Lu1 O2 S1 Sc1 [P4mm] was studied in PBEsol (remark: without LO-TO splitting), where its highest optical phonon frequency at Γ equals 594 cm^-1.

Within r2SCAN, FeSi2 (iron disilicide) [I4/mcm] (remark: not the ground state; without LO-TO splitting) is found to have a highest optical phonon frequency at Γ of 428 cm^-1.

C10H20CaN2O8S2 [P-1] was studied in r2SCAN+rVV10 (remark: without LO-TO splitting), where its highest optical phonon frequency at Γ equals 3416 cm^-1.

Within LDA, 2H-tungsten diselenide [P63/mmc] (remark: without LO-TO splitting) is found to have a highest optical phonon frequency at Γ of 309 cm^-1. As measured, it has a highest zone-centre phonon of 310 cm⁻¹ (resonant Raman scattering).

ordered Sn0.2Si0.8C [I-4m2] was studied in r2SCAN (remark: without LO-TO splitting), where its highest optical phonon frequency at Γ equals 896 cm^-1.

Within HSE06, Ag4Al [Immm] (at 15 GPa) (remark: without LO-TO splitting) is found to have a highest optical phonon frequency at Γ of 266 cm^-1.

Ti3VN4 [Cmmm] was studied in PET-OMAD-S (machine-learned potential) (remark: without LO-TO splitting), where its highest optical phonon frequency at Γ equals 626 cm^-1.

Within r2SCAN+U+rVV10, NH4V3O7 [P-1] (remark: without LO-TO splitting) is found to have a highest optical phonon frequency at Γ of 3450 cm^-1.

intermetallic Cr2Pt3Cu [P4/mmm] was studied in PET-OMat-S (machine-learned potential) (remark: without LO-TO splitting), where its highest optical phonon frequency at Γ equals 275 cm^-1.

Within r2SCAN, the lanthanum iridium fluoride LaIrF7 [P21/c] (remark: without LO-TO splitting) is found to have a highest optical phonon frequency at Γ of 653 cm^-1.

Within r2SCAN, TiMnIrSi [F-43m] (remark: without LO-TO splitting) is found to have a highest optical phonon frequency at Γ of 314 cm^-1.

Within r2SCAN, Ag1 B3 F12 [R3c] (remark: has imaginary modes; without LO-TO splitting) is found to have a highest optical phonon frequency at Γ of 1306 cm^-1.

Within PBEsol, L12 CrPt3 [Pm-3m] (+1.5% biaxial strain in the (001) plane, other dimensions held) (remark: without LO-TO splitting) is found to have a highest optical phonon frequency at Γ of 193 cm^-1.

Within r2SCAN+rVV10, the silver titanium fluoride AgTiF6 [C2/m] (remark: has imaginary modes; without LO-TO splitting) is found to have a highest optical phonon frequency at Γ of 641 cm^-1.

O6 P1 Sr3 [Cmc21] was studied in r2SCAN (remark: without LO-TO splitting), where its highest optical phonon frequency at Γ equals 1022 cm^-1.

Within r2SCAN, the silver magnesium fluoride Ag4MgF6 [P4/mnc] (remark: has imaginary modes; without LO-TO splitting) is found to have a highest optical phonon frequency at Γ of 504 cm^-1.

the bismuth scandium selenide Bi3ScSe6 [P21/m] was studied in r2SCAN+rVV10 (remark: without LO-TO splitting), where its highest optical phonon frequency at Γ equals 218 cm^-1.

Bi3 Sb1 Tl4 [P-43m] was studied in AM05 (remark: without LO-TO splitting), where its highest optical phonon frequency at Γ equals 130 cm^-1.

Within PET-OMAD-S (machine-learned potential), the tantalum molybdenum aluminum boride TaMo2AlB8 [P6/mmm] (remark: without LO-TO splitting) is found to have a highest optical phonon frequency at Γ of 877 cm^-1.

Within r2SCAN+U, the lanthanum manganese oxide LaMn7O12 [C2/m] (remark: has imaginary modes; without LO-TO splitting) is found to have a highest optical phonon frequency at Γ of 572 cm^-1. As measured, it has a highest zone-centre phonon of 644.2 cm⁻¹ (powder, 295 K, Raman).

H2 K2 Te1 [C2/c] was studied in MACE-MPA-0 (machine-learned potential) (remark: without LO-TO splitting), where its highest optical phonon frequency at Γ equals 4148 cm^-1.

Within MACE-MPA-0 (machine-learned potential), the magnesium lead zinc telluride MgPb2ZnTe4 [R3m] (remark: without LO-TO splitting) is found to have a highest optical phonon frequency at Γ of 241 cm^-1.

B20 PtAl [P213] was studied in MACE-MPA-0 (machine-learned potential) (remark: without LO-TO splitting), where its highest optical phonon frequency at Γ equals 304 cm^-1.

Within r2SCAN, Al4 Ba3 F4 O16 Sr9 [P422] (remark: without LO-TO splitting) is found to have a highest optical phonon frequency at Γ of 803 cm^-1.

intermetallic Sc4RhPt2Ga [R-3m] was studied in MACE-MPA-0 (machine-learned potential) (remark: without LO-TO splitting), where its highest optical phonon frequency at Γ equals 224 cm^-1.

Pd3Cu [Pmmm] was studied in HSE06 (remark: without LO-TO splitting), where its highest optical phonon frequency at Γ equals 217 cm^-1.

Within PBEsol, Ag1 As1 S4 Zn1 [I-4] (remark: without LO-TO splitting) is found to have a highest optical phonon frequency at Γ of 382 cm^-1.

C1 Gd1 Ge1 Ru2 [Cmcm] was studied in PET-OMat-S (machine-learned potential) (remark: without LO-TO splitting), where its highest optical phonon frequency at Γ equals 880 cm^-1.

the strontium aluminum hydride SrAlH5 [Pbcm] was studied in r2SCAN (remark: without LO-TO splitting), where its highest optical phonon frequency at Γ equals 1799 cm^-1.

half-Heusler TmNiSb was studied in r2SCAN (remark: without LO-TO splitting), where its highest optical phonon frequency at Γ equals 182 cm^-1.

As3 B3 Ga1 Sb1 [P3m1] was studied in PBEsol (remark: without LO-TO splitting), where its highest optical phonon frequency at Γ equals 655 cm^-1.

Within PET-OMat-S (machine-learned potential), the lithium yttrium sulfide LiYS2 [R3m] (remark: without LO-TO splitting) is found to have a highest optical phonon frequency at Γ of 315 cm^-1.